Computed values

zinc-blende CdSe (F-43m), +1.5% uniaxial strain along [111] by r2SCAN -> lattice parameter a 6.150 angstrom, theoretical density 5.466 g/cm3, average nearest-neighbor distance 2.661 angstrom, minimum first-shell distance around Cd 2.661 angstrom, maximum distance from Cd to its first-shell neighbors 2.669 angstrom, average Poisson strain -0.463 % [measured: unstrained CdSe (sphalerite, F-43m): density 5.674 g/cm³; unstrained CdSe (β (cubic), F-43m): a = 6.05 Å]
rock-salt CaO (Fm-3m) by r2SCAN -> lattice parameter a 4.795 angstrom, theoretical density 3.379 g/cm3, average nearest-neighbor distance 2.397 angstrom, minimum first-shell distance around Ca 2.397 angstrom, maximum distance from Ca to its first-shell neighbors 2.397 angstrom [measured: a = 4.811 Å, density 3.32 g/cm³ (theoretical density)]
HfZrTi2Se8, sheet, +0.5% uniaxial strain in its plane, at right angles to a shortest lattice vector by HSE06 -> lattice parameter a 7.325 angstrom, b 12.77 angstrom, average nearest-neighbor distance 2.585 angstrom, thickness between the outermost atoms 3.101 angstrom, minimum first-shell distance around Ti 2.570 angstrom, maximum distance from Ti to its first-shell neighbors 2.573 angstrom
YS (yttrium monosulfide), (001) thin film, approximately 11 Å thick by PBEsol -> lattice parameter a 3.858 angstrom, average nearest-neighbor distance 2.689 angstrom, thickness between the outermost atoms 8.550 angstrom
HfTi2AlN (Cmcm, No. 63) by r2SCAN -> lattice parameter a 3.125 angstrom, b 10.78 angstrom, cell length c 8.757 angstrom
Mn2Ge (P63/mmc), As substituting for Ge, 25% As by PBEsol -> lattice parameter a 4.095 angstrom, cell length c 4.966 angstrom, average distance from the dopant site to its 11 nearest neighbors 2.549 angstrom, lattice volume change on a per-atom basis -0.945 %
CsCl-type LuIr by BEEF-vdW -> lattice parameter a 3.373 angstrom [measured: a = 3.33 Å (diffraction)]
SrMg2In9 (P4/mmm, No. 123) by r2SCAN (remark: doubtful: the k-mesh, or the interpolation on it, may be too coarse) -> lattice parameter a 4.757 angstrom, cell length c 13.54 angstrom
cattierite (cobalt disulfide) by vdW-DF-cx -> lattice parameter a 5.435 angstrom [measured: a = 5.535 Å (pyrite, powder XRD)]
LaTa2Ru3 (P4/mmm, No. 123) by r2SCAN -> lattice parameter a 3.157 angstrom, cell length c 10.79 angstrom, theoretical density 12.41 g/cm3, average nearest-neighbor distance 2.733 angstrom, mean interatomic distance between tantalum and its 8 nearest neighbouring atoms 2.699 angstrom
ZrPd6Ga (Amm2), +1.5% biaxial strain in the (001) plane by r2SCAN -> lattice parameter a 7.967 angstrom, b 5.686 angstrom, cell length c 16.56 angstrom, theoretical density 10.62 g/cm3, average nearest-neighbor distance 2.732 angstrom, minimum first-shell distance around Pd 2.644 angstrom
α-molybdenum disilicide by optB88-vdW -> lattice parameter a 3.234 angstrom, cell length c 7.895 angstrom [measured: a = 3.203, c = 7.877 Å (tetragonal)]